Simulation summary

crystal  space group  case  experiment  functional  remark  result
MgAsS2Br  C2/m  -  -  r²SCAN+rVV10 shifted to the HSE06 gap  -  static refractive index n(0) 2.62; clamped-ion dielectric permittivity ε(∞) 6.89; optical constant n at 589 nm 2.95; Δn (long-wavelength limit) 0.467; optical anisotropy Δn (589 nm) 0.729; E<sub>onset</sub> (direct absorption, α = 1/μm) 2.18 eV
Li<sub>2</sub>CePaTe<sub>4</sub>  P2/m, #10  -  -  r²SCAN+rVV10  -  electronic density of states at the Fermi level N(E<sub>F</sub>) 0.37 per eV per atom
amorphous Hf1O1.71N0.19 on GaN  -  -  -  r²SCAN with hybrid band edges  a learned potential made the glass; this method failed a lab check: barrier for electrons  ΔE<sub>c</sub> (barrier for electrons) 1.684 eV
Cs3KAg2Sb2  Pm  -  -  r²SCAN+rVV10  -  second-order elastic constant C<sub>44</sub> 13.8 GPa; second-order elastic constant C<sub>55</sub> 9.7 GPa; second-order elastic constant C<sub>66</sub> 6.3 GPa; second-order elastic constant C<sub>15</sub> -4.0 GPa; second-order elastic constant C<sub>25</sub> 4.3 GPa; second-order elastic constant C<sub>35</sub> 1.0 GPa
VBO<sub>4</sub> (110) surface  C222<sub>1</sub>, #20  -  -  DFT (r2SCAN)  -  surface ionisation energy 8.68 eV
HfZrO<sub>4</sub>  Pc, #7  complex of an Al-on-Hf substitution and a Mg-on-Hf substitution, ordered arrangement of the alloy atoms  -  DFT (r2SCAN)  the host may rearrange around Al_Hf–Mg_Hf(-1)  binding energy E<sub>b</sub> (Al<sub>Hf</sub><sup>0</sup> + Mg<sub>Hf</sub><sup>-1</sup> ⇌ (Al<sub>Hf</sub>-Mg<sub>Hf</sub>)<sup>-1</sup>, positive means attraction) 1.03 eV
Hf<sub>2</sub>V<sub>3</sub>Co  R-3m, #166  +2% uniaxial deformation along [11-20]  -  HSEsol  -  DOS within ~0.2 eV of E<sub>F</sub> 0.312 states/eV per atom; E<sub>strain</sub> 3.094 meV per atom; uniaxial stress σ (positive in tension) 3.523 GPa
SmScO<sub>3</sub>  Pnma, #62  -  -  DFT (r2SCAN)  -  b-axis hole mass m<sub>h</sub>,b 1.0 m₀; effective hole mass parallel to a 3.4 m₀; hole effective mass along the c axis 3.9 m₀
Ca<sub>2</sub>In<sub>3</sub>Ge<sub>2</sub>  Cmmm, #65  -  -  DFT (r2SCAN)  -  second-order elastic constant C<sub>11</sub> 81.4 GPa; second-order elastic constant C<sub>12</sub> 27.7 GPa; second-order elastic constant C<sub>13</sub> 28.3 GPa; second-order elastic constant C<sub>22</sub> 94.0 GPa; second-order elastic constant C<sub>23</sub> 18.4 GPa; second-order elastic constant C<sub>33</sub> 74.4 GPa
Mg<sub>3</sub>RuIr<sub>2</sub>Sn<sub>3</sub>  P-62m, #189  -  -  DFT (r2SCAN)  -  absorptive part of the interband relative permittivity at 0.5 eV 43; absorptive part of the interband relative permittivity at 0.75 eV 30; absorptive part of the interband relative permittivity at 1 eV 31; absorptive part of the interband relative permittivity at 1.25 eV 26; absorptive part of the interband relative permittivity at 1.5 eV 19; absorptive part of the interband relative permittivity at 2 eV 13
9R perovskite BaSiO<sub>3</sub>  -  C-on-O substitution, 9e site at (0.5, 0, 0), most favorable growth conditions for the defect  -  r²SCAN with HSE06 band edges  further charges may be stable  defect formation enthalpy with the Fermi energy at midgap 3.08 eV
Hf<sub>3</sub>Ti<sub>2</sub>Sb<sub>3</sub>  P6<sub>3</sub>/mcm, #193  -  -  DFT (r2SCAN)  -  atomic volume 20.2 Å3/atom
Sn(HF<sub>2</sub>)F<sub>3</sub>  C2/c, #15  -  -  r²SCAN+rVV10  -  average Sn Bader charge 2.83 e; average H Bader charge 0.75 e; average F Bader charge -0.72 e
B<sub>5</sub>PAs<sub>3</sub>Sb  R3m, #160  -  -  MACE-MPA-0 (machine-learned potential)  without LO-TO splitting  highest phonon wavenumber at q = 0 (without LO–TO splitting) 577 cm⁻¹
Cu<sub>2</sub>HgSiS<sub>4</sub>  I-42m, #121  -  Cu2HgSiS4 (wurtz-stannite, Pmn21): density = 5.218 g/cm³ (300 K, X-ray)  DFT (r2SCAN)  -  E above hull 0.0 meV per atom; energy of cohesion 3.59 eV atom⁻¹; ρ 5.23 g/cc; formation energy with SOC -0.497 eV atom⁻¹
Ti3CuN  Cmcm  -  -  DFT (r2SCAN)  -  ratio of absorption cross-section to particle volume for a small sphere suspended in water at wavelengths of 400 to 700 nm 17 μm²/μm³; ratio of absorption cross-section to particle volume for a small sphere suspended in water at wavelengths of 700 to 1350 nm 4.5 μm²/μm³
In<sub>5</sub>GaAs<sub>4</sub>Sb<sub>2</sub>  Pmm2, #25  neutral As-site vacancy (site 2 of 4), 24-site supercell  -  DFT (r2SCAN)  -  average displacement of first-nearest-neighbor atoms away from the defect site -0.118 angstrom; maximum host-atom displacement 0.877 angstrom
La<sub>2</sub>Ni<sub>4</sub>AgAs<sub>3</sub>  P-4m2, #115  -  -  DFT (r2SCAN)  -  electric field gradient V<sub>zz</sub> at La 1.51 ×10²¹ V/m²; lanthanum electric field gradient (EFG) asymmetry parameter 0.33; magnitude of C<sub>Q</sub>(La) 7.52 MHz; highest pure quadrupole resonance frequency of lanthanum 1.59 MHz; electric field gradient V<sub>zz</sub> at Ag 6.40 ×10²¹ V/m²; silver electric field gradient (EFG) asymmetry parameter 0.00
orthorhombic Cu<sub>2</sub>ZnSiS<sub>4</sub>(010) on a trigonal Te(10-10) substrate  -  -  -  r²SCAN+rVV10  -  separation work 0.413 J m-2; d<sub>min</sub> (film–substrate) 2.61 angstrom; interface dipole potential step ΔV 0.455 eV
Sr<sub>3</sub>CaPd<sub>2</sub>  C2/m, #12  -  -  r²SCAN+rVV10  -  4d-projected local density of states at the Fermi level per eV per strontium atom 0.47; 3d-projected local density of states at the Fermi level per eV per calcium atom 0.23; 4d-projected local density of states at the Fermi level per eV per palladium atom 0.070
Ba<sub>2</sub>Ni<sub>9</sub>B<sub>6</sub>  R-3c, #167  -  -  DFT (r2SCAN)  -  Drude plasma frequency 2.42 eV; rms band velocity at the Fermi level 2.69 ×10⁵ m/s; resistivity–mean free path product (ρλ) 24.7 ×10⁻¹⁶ Ω m²; ω<sub>p</sub>,min 2.12 eV; maximum plasma frequency 2.92 eV; resistivity × MFP along the best axis 19.4 ×10⁻¹⁶ Ω m²
Fr2CuMnCl6  I4/mmm  -  -  r²SCAN+U+rVV10  -  VB effective density of states at room temperature 5.2e+19 cm^-3; energy offset ΔE to the next same-spin valence band 0.71 eV; energy offset to the valence-band maximum of the other spin channel 0.55 eV
Ti<sub>4</sub>C<sub>3</sub>N  Pm-3m, #221  -  -  DFT (r2SCAN)  -  enthalpy of formation -1.26 eV atom⁻¹
Ga<sub>3</sub>B<sub>19</sub>N<sub>16</sub> (0001) surface  P-3m1, #164  -  -  DFT (r2SCAN)  -  surface energy γ 0.06 J m-2
brannerite CdV<sub>2</sub>O<sub>6</sub>  -  Cd-site vacancy  -  r²SCAN with HSE06 band edges  -  no. of unpaired electrons for defect charge +4 0.00; no. of unpaired electrons for defect charge +3 1; no. of unpaired electrons for defect charge +2 2; no. of unpaired electrons for defect charge -2 0.00
Cd2Si2P3As  C2  -  -  DFT (r2SCAN)  -  polycrystalline transverse sound velocity 3.091 km/s; Debye temperature from elastic constants 366.8 K
BiSbNb<sub>2</sub>O<sub>8</sub>  Cm, #8  1:1 superlattice  -  DFT (LDA)  -  atomic volume 13.2 Å3/atom
AgHg<sub>2</sub>BSe<sub>4</sub>  I-4, #82  -0.8% biaxial strain parallel to (001)  -  DFT-PBEsol  -  E<sub>strain</sub> 0.549 meV per atom; mean biaxial stress (tension positive) -0.473 GPa
GaAl3O6  P-1  -  GaAl3O6 (alloy, R-3c): band gap = 7.88 eV (film, XPS energy-loss onset)  G₀W₀@r²SCAN  -  quasi-particle gap from single-shot GW 7.05 eV
Ca<sub>8</sub>Cr<sub>3</sub>RhV<sub>4</sub>O<sub>24</sub>  P-1, #2  -  -  r²SCAN+U  the magnetic order is undecided  largest atomic magnetic moment 2.30 μ_B; net magnetization 0.08 T; FM stabilisation energy against the most favourable competing order -23 meV per magnetic atom
KHg<sub>2</sub>O<sub>2</sub>I  P6<sub>2</sub>22, #180  -  -  r²SCAN+rVV10  -  Hg–O nearest-neighbor distance 2.01 angstrom; K–O nearest-neighbor distance 2.63 angstrom; Hg–I nearest-neighbor distance 3.43 angstrom
LiHgPu<sub>2</sub>O<sub>8</sub>  Cmmm, #65  -  -  DFT (r2SCAN)  -  VB effective density of states at room temperature 1.3e+20 cm^-3; energy offset ΔE to the next same-spin valence band 0.46 eV; energy offset to the valence-band maximum of the other spin channel 0.56 eV